RuPdAl2 in P4/mmm, (001) surface, ending in half a plane of Pd over Al by r2SCAN -> surface relaxation Δz of the outer Pd atoms (relative to the slab center, outward positive) -0.18 Å
C8H7N3O3S in No. 2 by r²SCAN+rVV10 -> hole effective mass along the b axis 15 m_0
N-terminated diamond(111) contacted by TiGe2 by r2SCAN -> interface energy 4.61 J m-2
ZrTa5C5 in No. 12 by r2SCAN -> resistivity–mean free path product along the worst axis 20.9 ×10⁻¹⁶ Ω m²
Gd2ReO5 in No. 85 by r2SCAN -> conduction-band effective mass parallel to the ab plane 0.94 m_0, electron effective mass me* along the c direction 2.2 m_0
Sc2Rh6B (111) surface in No. 225, 4.6 Å slab by HSE06 -> theoretical Eg 0.0 eV
Lu2NiAl in No. 225 by r2SCAN -> shear modulus G 44 GPa, elastic modulus 112 GPa
LiBaAgS2 in No. 67 by r2SCAN -> density-of-states mass of conduction electrons 0.47 m_0, effective density of states at the conduction band edge at 300 K 8e+18 cm^-3, energy difference between the first and second conduction bands 0.38 eV, hole mass 0.75 m_0, density of states effective mass of holes 1.6 m_0, hole effective density of states (Nv) at 300 K 5.1e+19 cm^-3
Pb2H3Cl in No. 164 by PET-OMat-S (machine-learned potential) -> V/N 17 Å3/atom
Ba5Ta2O9Cl2 in No. 194 by r2SCAN -> convex hull distance ΔE_hull 0.0 meV per atom, cohesive energy of the solid 6.22 eV per atom, density 5.45 g/cm³, formation enthalpy with spin-orbit coupling -3.204 eV per atom
ordered BaSe0.5S0.5 in No. 59 by HSE06 -> theoretical Eg 2.9 eV
NbMn4Al in No. 216 by r2SCAN -> largest sphere-integrated spin magnetic moment 2.33 μ_B, energy difference E_non-AM − EAM between the most stable non-altermagnetic and altermagnetic orders -52 meV per magnetic atom
WHBr6 in No. 2 by r²SCAN+U+rVV10 -> density-of-states mass of conduction electrons 2.4 m_0, effective density of states at the conduction band edge at 300 K 9.5e+19 cm^-3, energy offset of the next same-spin conduction band 0.12 eV, hole mass 3.0 m_0, density of states effective mass of holes 4.5 m_0, hole effective density of states (Nv) at 300 K 2.4e+20 cm^-3
PtCd4 in Ccce by PBEsol -> average DOS within approximately ±0.2 eV of the Fermi level 0.408 states/eV per atom
CaLaAgF6 in No. 143, n-type conduction by HSE06 + spin-orbit coupling -> 900 K Seebeck coefficient when doped to 1e+18 carriers per cubic centimeter -588 μV/K, 900 K Seebeck coefficient when doped to 1e+19 carriers per cubic centimeter -391 μV/K, 900 K Seebeck coefficient when doped to 1e+20 carriers per cubic centimeter -201 μV/K, 900 K Seebeck coefficient when doped to 1e+21 carriers per cubic centimeter -63 μV/K
CSe2 in Pa-3, at 3 GPa by HSE06+D3 -> V/N 25 Å3/atom
Lu5Si3 in P63/mcm by r2SCAN -> compression modulus 85 GPa
pyrite-type tin(IV) oxide in No. 205, O interstitial, in the growth limit that most favours this defect by r²SCAN with HSE06 band edges -> ΔHf (EF = E_VBM + Eg/2) 4.37 eV
iron monoboride (FeB) in No. 187 by LDA -> lowest optical phonon frequency at Γ (imaginary shown as negative) 594.5 cm-1
molybdic anhydride (MoO3) in No. 173 by HSE06 -> V/N 12 Å3/atom; vs observed: MoO3 (Pnma): volume 12.69 Å³/atom (diffraction)
BiSnSbO6 in No. 163 by r2SCAN -> ΔEf -1.6 eV per atom
galena (PbS) in Fm-3m, holes by r²SCAN + spin-orbit coupling (remark: The undoped crystal's own electrons and holes change the coefficient by 10 μV/K or more up to 10¹⁸ per cm³ at 300 K, up to 10¹⁹ at 600 K and up to 10¹⁹ at 900 K, and the second set's often at heavier doping and lower temperature too. Those values hang on the gap, and on giving electrons and holes the same relaxation time. r2SCAN usually makes a gap too narrow. HSE06 gives these bands a gap of 0.29 eV) -> (S²σ/τ)_max at T = 300 K 14 ×10¹⁰ W/(m K² s), (S²σ/τ)_max at T = 600 K 57 ×10¹⁰ W/(m K² s), (S²σ/τ)_max at T = 900 K 110 ×10¹⁰ W/(m K² s)
I4/m CsAgO(110) on I-42d CuGaS2(101) by r²SCAN+rVV10 -> interfacial work of separation 0.551 J m-2, minimum atom–atom distance between film and substrate 1.91 Å, interface dipole barrier -2.34 eV
TlHoCoCl6 in P312 by HSE06 (remark: 4f moments left out) -> max abs(m) in Co atomic spheres 2.70 μ_B
MnPd2Pt in No. 123 by PBEsol+DMFT -> maximum dynamically screened moment of a d shell in the paramagnetic state 4.036 μ_B, largest instantaneous d-shell moment m_inst 4.128 μ_B
fcc Pt(111)/cubic LaTe(100) stack by r²SCAN+rVV10 -> interfacial work of separation 2.94 J m-2, minimum atom–atom distance between film and substrate 2.64 Å, CPD 2.96 eV
Cs6HCl2F3 in No. 12 by r²SCAN+rVV10 -> density-of-states mass of conduction electrons 1.3 m_0, effective density of states at the conduction band edge at 300 K 3.6e+19 cm^-3, energy difference between the first and second conduction bands 0.23 eV, hole mass 15 m_0, density of states effective mass of holes 9.7 m_0, hole effective density of states (Nv) at 300 K 7.6e+20 cm^-3
SrCoGe3 in No. 107 by r2SCAN -> V/N 19 Å3/atom
TaNbGe in No. 69, uniaxial strain ε = -1% along [001] by r2SCAN -> lowest optical phonon frequency at Γ (imaginary shown as negative) 70.90 cm-1
CaPd2Al2 in No. 139 by r2SCAN -> V/N 19 Å3/atom
BaPdAuIn in No. 160 by r2SCAN -> shear modulus G 21.3 GPa, elastic modulus 56.5 GPa, ν 0.32, density 8.57 g/cm³, incompressibility K 51.1 GPa, A^U 0.54
La2BiSb4 in No. 115 by r²SCAN+rVV10 -> lanthanum 5d density of states at the Fermi energy per eV per lanthanum atom 0.45, lanthanum 4f density of states at the Fermi energy per eV per lanthanum atom 0.069, bismuth 6s density of states at the Fermi energy per eV per bismuth atom 0.016, bismuth 6p density of states at the Fermi energy per eV per bismuth atom 0.58, antimony 5s density of states at the Fermi energy per eV per antimony atom 0.020, antimony 5p density of states at the Fermi energy per eV per antimony atom 0.22